Computed values

DFT-HSE06 gives CoZnGe₂O₆ (space group P2₁/c) a max abs(m) in Co atomic spheres of 2.64 Bohr magnetons. DFT-HSE06 gives Re2O3(PO4)2 (space group Pnma) a max abs(m) in Re atomic spheres of 0.26 Bohr magnetons. DFT-HSE06 gives Na₃Zn₂PtO₆ (sodium zinc platinum oxide) (space group C2/m) a max abs(m) in Pt atomic spheres of 0.34 Bohr magnetons and a max abs(m) in O atomic spheres of 0.11 Bohr magnetons. DFT-HSE06 predicts that Rb2AcF6 (space group Immm) has a max abs(m) in F atomic spheres of 0.23 Bohr magnetons. DFT-HSE06 predicts that KCaCrF₆ (potassium calcium chromium fluoride) (space group P3̄1c) has a max abs(m) in Cr atomic spheres of 2.44 Bohr magnetons. DFT-HSE06 gives Rb₃KMg₂F₉ (rubidium potassium magnesium fluoride) (space group P3̄m1) a max abs(m) in F atomic spheres of 0.16 Bohr magnetons. DFT-HSE06 predicts that Ra2VS4 (space group P21/m) has a max abs(m) in V atomic spheres of 0.89 Bohr magnetons. DFT-HSE06 predicts that Na2CaMoF8 (space group Pmmm) has a max abs(m) in Mo atomic spheres of 1.20 Bohr magnetons. DFT-HSE06 gives NiInZrS₃ (nickel indium zirconium sulfide) (space group P2₁/m) a max abs(m) in Ni atomic spheres of 0.95 Bohr magnetons. DFT-HSE06 predicts that Mn₃SbP₄O₁₆ (space group Cm) has a max abs(m) in Mn atomic spheres of 3.98 Bohr magnetons. DFT-HSE06 predicts that BiCrTaO₆ (bismuth chromium tantalum oxide) (space group Cmm2) has a max abs(m) in Cr atomic spheres of 2.45 Bohr magnetons. DFT-HSE06 gives CsAgBiBr₆ (cesium silver bismuth bromide) (space group C2) a max abs(m) in Ag atomic spheres of 0.34 Bohr magnetons and a max abs(m) in Br atomic spheres of 0.13 Bohr magnetons. DFT-HSE06 gives Sr3CaMn2FeO10 (space group I4mm) a max abs(m) in Fe atomic spheres of 3.47 Bohr magnetons and a max abs(m) in Mn atomic spheres of 2.62 Bohr magnetons. DFT-HSE06 predicts that CrPO₄F (space group P1̄) has a max abs(m) in Cr atomic spheres of 1.73 Bohr magnetons. DFT-HSE06 predicts that Ag₄NiF₆ (silver nickel fluoride) (space group P4/mnc) has a max abs(m) in Ni atomic spheres of 1.74 Bohr magnetons. DFT-HSE06 predicts that beta-Mo₃Fe₂O₁₂ has a max abs(m) in Fe atomic spheres of 4.07 Bohr magnetons. As measured, Mo3Fe2O12 (monoclinic, P21/c) has an ordered moment of 4.34 μB (for Fe, 2 K, average over the Fe sites, powder neutron diffraction). DFT-HSE06 predicts that MoRb₂Br₂F₄ (space group I4/mmm) has a max abs(m) in Mo atomic spheres of 1.06 Bohr magnetons. DFT-HSE06 predicts that trirutile-type Fe₂LiF₆ has a max abs(m) in Fe atomic spheres of 3.84 Bohr magnetons and a max abs(m) in F atomic spheres of 0.11 Bohr magnetons. DFT-HSE06 predicts that AcFe2PaO8 (space group I-4m2) has a max abs(m) in Fe atomic spheres of 3.83 Bohr magnetons and a max abs(m) in O atomic spheres of 0.14 Bohr magnetons. DFT-HSE06 gives BaCoF₄ (barium cobalt fluoride) (space group Cc) a max abs(m) in Co atomic spheres of 2.62 Bohr magnetons. When BaCoF4 (phase not stated) is measured, the ordered moment is 3.4 μB (for Co, 4.7 K, neutron diffraction). DFT-HSE06 predicts that NaPbCu₂Cl₆ (sodium lead copper chloride) (space group P1) has a max abs(m) in Cu atomic spheres of 0.52 Bohr magnetons. DFT-HSE06 gives Co₂LiP₃O₁₀ (space group P2₁/m) a max abs(m) in Co atomic spheres of 2.65 Bohr magnetons. DFT-HSE06 predicts that Cu₃P₂O₈ (space group P2₁/c) has a max abs(m) in Cu atomic spheres of 0.78 Bohr magnetons. Experiment gives Cu3P2O8 (P-1) an ordered moment of 0.68 μB (for Cu). DFT-HSE06 gives triphylite (FeLiPO₄) a max abs(m) in Fe atomic spheres of 3.50 Bohr magnetons. In the lab, it shows an ordered moment of 3.8 μB (olivine, for Fe, neutron diffraction).